DFT results

1. α′-Ag3In (Pm-3m): r2SCAN slope of ω(P) for the highest-energy phonon 4.6 cm-1/GPa, mode gamma of the highest-energy phonon 2.80, minimum Grüneisen coefficient of vibrational modes with wavenumbers of at least 50 cm-1 2.8, bulk modulus 91 GPa
2. Ti6Si2B (P-62m): r2SCAN slope of ω(P) for the highest-energy phonon 4.9 cm-1/GPa, mode gamma of the highest-energy phonon 1.27, minimum Grüneisen coefficient of vibrational modes with wavenumbers of at least 50 cm-1 0.74, bulk modulus 157 GPa
3. AgBaSeF (P4/nmm, tetragonal): r2SCAN slope of ω(P) for the highest-energy phonon 5.8 cm-1/GPa, mode gamma of the highest-energy phonon 1.12, minimum Grüneisen coefficient of vibrational modes with wavenumbers of at least 50 cm-1 1.0, bulk modulus 52 GPa
4. CuCo3N (Pm-3m, cubic): r2SCAN slope of ω(P) for the highest-energy phonon 5.5 cm-1/GPa, mode gamma of the highest-energy phonon 1.75, minimum Grüneisen coefficient of vibrational modes with wavenumbers of at least 50 cm-1 1.3, bulk modulus 214 GPa
5. ZnCu2Ni (P4/mmm, tetragonal): r2SCAN slope of ω(P) for the highest-energy phonon 3.6 cm-1/GPa, mode gamma of the highest-energy phonon 2.28, minimum Grüneisen coefficient of vibrational modes with wavenumbers of at least 50 cm-1 1.81, bulk modulus 167 GPa
6. HfCaN2 (R-3m, rhombohedral): r2SCAN slope of ω(P) for the highest-energy phonon 3.7 cm-1/GPa, mode gamma of the highest-energy phonon 1.06, minimum Grüneisen coefficient of vibrational modes with wavenumbers of at least 50 cm-1 0.84, bulk modulus 181 GPa
7. CrLaO3 (R-3c, rhombohedral): r2SCAN+U slope of ω(P) for the highest-energy phonon 6.2 cm-1/GPa, mode gamma of the highest-energy phonon 1.60, minimum Grüneisen coefficient of vibrational modes with wavenumbers of at least 50 cm-1 -0.15, bulk modulus 191 GPa; vs experimental value: CrLaO3 (Pnma): bulk modulus 188 GPa (high-pressure neutron powder diffraction at room temperature)
8. Tb6FeSb2 (P-62m): r2SCAN+rVV10 slope of ω(P) for the highest-energy phonon 2.3 cm-1/GPa, mode gamma of the highest-energy phonon 0.71, minimum Grüneisen coefficient of vibrational modes with wavenumbers of at least 50 cm-1 0.4, bulk modulus 63 GPa
9. alpha-VSr2O4: r2SCAN+U slope of ω(P) for the highest-energy phonon 4.0 cm-1/GPa, mode gamma of the highest-energy phonon 0.89, bulk modulus 131 GPa; vs experimental value: bulk modulus 135 GPa (powder, Vinet fit)
10. Dy2O3 (Ia-3): r2SCAN slope of ω(P) for the highest-energy phonon 5.3 cm-1/GPa, mode gamma of the highest-energy phonon 1.39, minimum Grüneisen coefficient of vibrational modes with wavenumbers of at least 50 cm-1 -0.9, bulk modulus 156 GPa; vs experimental value: bulk modulus 150.6 GPa (polycrystal, sonic resonance)
11. Ag2InAlSe4 (I-4): r2SCAN+rVV10 slope of ω(P) for the highest-energy phonon 8.2 cm-1/GPa, mode gamma of the highest-energy phonon 1.35, minimum Grüneisen coefficient of vibrational modes with wavenumbers of at least 50 cm-1 -0.1, bulk modulus 58 GPa
12. MnMoN2 (Pbcm): r2SCAN slope of ω(P) for the highest-energy phonon 2.4 cm-1/GPa, mode gamma of the highest-energy phonon 0.88, minimum Grüneisen coefficient of vibrational modes with wavenumbers of at least 50 cm-1 0.59, bulk modulus 252 GPa